Crystal	Symmetry	System	experiment	Theory	Remark	Result
In2Zr3Te6	C2/m	-	-	r2SCAN+rVV10	-	ρλ along the worst axis 182 ×10⁻¹⁶ Ω m²
Sr6MnIn(BO3)6	P-1	-	-	r2SCAN+U	-	mh* (4° from c) 7.3 m₀; hole effective mass at 9° from the a* axis 29 m₀
D019 Ti3Al	-	+0.5% biaxial strain in the (11-20) plane	unstrained Ti3Al (P63/mmc): volume = 16.72 Å³/atom (300 K, diffraction)	MACE-MPA-0+D3(BJ) (machine-learned potential)	-	cell volume per atom 16.0 Å3/atom
SrCaZnAsP	Cmc2_1	-	-	r2SCAN meta-GGA	-	C11 125 GPa; C12 39.5 GPa; C13 26.5 GPa; C22 96.0 GPa; C23 34.2 GPa; C33 67.5 GPa
K2LiCuCl6	P2_1/c	-	-	r2SCAN+rVV10	-	electron effective mass in a direction tilted 5 degrees from the c axis 4.0 m₀; conduction-band effective mass along b 11 m₀; effective electron mass at 5° to the a* axis 42 m₀
cubic perovskite AgNiF3	Pm-3m	-	-	r2SCAN+U	-	K/μ 2.81; compressional wave velocity 5.02 km/s; transverse sound velocity 2.47 km/s; Debye sound velocity vD 2.77 km/s; TD 357 K; amorphous limit of the lattice thermal conductivity 1.0 W m-1 K-1
YAg3Al2	Cmcm	-	-	r2SCAN meta-GGA	-	ε2 at 3 eV excluding the intraband (Drude) term 13; ε2 at 5 eV excluding the intraband (Drude) term 6.2
BaCu6Ge2S8	Pbcm	S monovacancy (VS), site 4d at 0.42 0.77 0.25	-	HSE06 hybrid DFT	further charges may be stable	(−2/0) transition level above the valence band 1.86 eV; (−2/0) transition level below the conduction band 0.23 eV